First-principles data

| crystal | symmetry | system | measured | functional | result |
|---|---|---|---|---|---|
| AlMg | P4/nmm | - | - | DFT-PBEsol | e-ph-limited resistivity at room temperature, minimised over current direction 4.17 uOhm cm; electrical resistivity anisotropy ratio (max/min) 1.47; electron-phonon resistivity at 77 K in the Ziman approximation 0.68 uOhm cm; relative temperature coefficient of the electron-phonon resistivity, d(ln ρ)/dT, at room temperature 0.369 % per K; Drude transport lifetime τ_tr at room temperature 11.5 fs; ħω_p (PBEsol) 9.55 eV |
| TiMo | Pm-3m | - | - | DFT-PBE | average DOS within approximately ±0.2 eV of the Fermi level 1.679 states/eV per atom; average v_F 4.285 10⁵ m/s; intraband plasma frequency ω_p (isotropic average) 8.623 eV; ρ_0λ averaged over transport directions 3.657 10⁻¹⁶ Ω m² |
| RhIrAl2 | Fm-3m | compare: elements | - | BEEF-vdW | BEEF-vdW formation energy -1.020 eV per atom; standard deviation σ_BEEF of the formation energy E_f 0.077 eV per atom |
| PbHgO3 | R3c | - | - | DFT-r2SCAN | net spin moment 0.00 Bohr magnetons per atom |
| Ti3SrBa2O9 | Cmmm | - | - | LAK | calculated band gap E_g 2.38 eV |
| AcAlN2 | P21/c | - | - | r2SCAN+rVV10 | net spin moment 0.00 Bohr magnetons per atom |
| Be2RuNi | Fm-3m | - | - | DFT-r2SCAN | net spin moment 0.00 Bohr magnetons per atom |
| HfCrAl6 | Cmmm | - | - | DFT-PBE | maximum atomic magnetic moment μ_max 1.46 μ_B; net magnetization 0.10 T; magnitude of the spin polarisation P at the Fermi energy 14 %; energy by which FM order is favored over the best competing order 4 meV per magnetic atom |
| CrPdAgF6 | P42nm | - | - | r2SCAN+U | mean atomic volume 13.8 Å³ per atom |
| Os7Tc2C | P-6m2 | - | - | DFT-r2SCAN | ΔH_f -0.02 eV per atom |
| Ga3SbTe2 | P3m1 | - | - | r2SCAN+rVV10 | calculated band gap E_g 0.36 eV |
| AlB3P4 | P-43m | - | - | PET-OMat-S (machine-learned potential) | enthalpy of mixing ΔH_mix from the F-43m end members BP and AlP 255.9 meV/atom |
| hexagonal diamond Si | P63/mmc | - | Si (Fd-3m): volume = 20.02 Å³/atom (298 K, diffraction) | PET-OMat-S (machine-learned potential) | mean atomic volume 20.4 Å³ per atom |
| Li6Au3In2Sb | I-4m2 | - | - | DFT-r2SCAN | mean atomic volume 17.1 Å³ per atom |
| Tc2Zr | Fd-3m | wavelength: 633, thickness: 10 | - | DFT-PBEsol | mean absorption cross section per unit volume of a small sphere in water at wavelengths from 700 to 1350 nm 2.4 μm² per μm³; avg. imaginary dielectric constant from band-to-band transitions (800–2500 nm) 55.1 |
| Cs2BaO2 | Pbcn | - | - | DFT-HSE06 | calculated smallest direct gap 2.83 eV |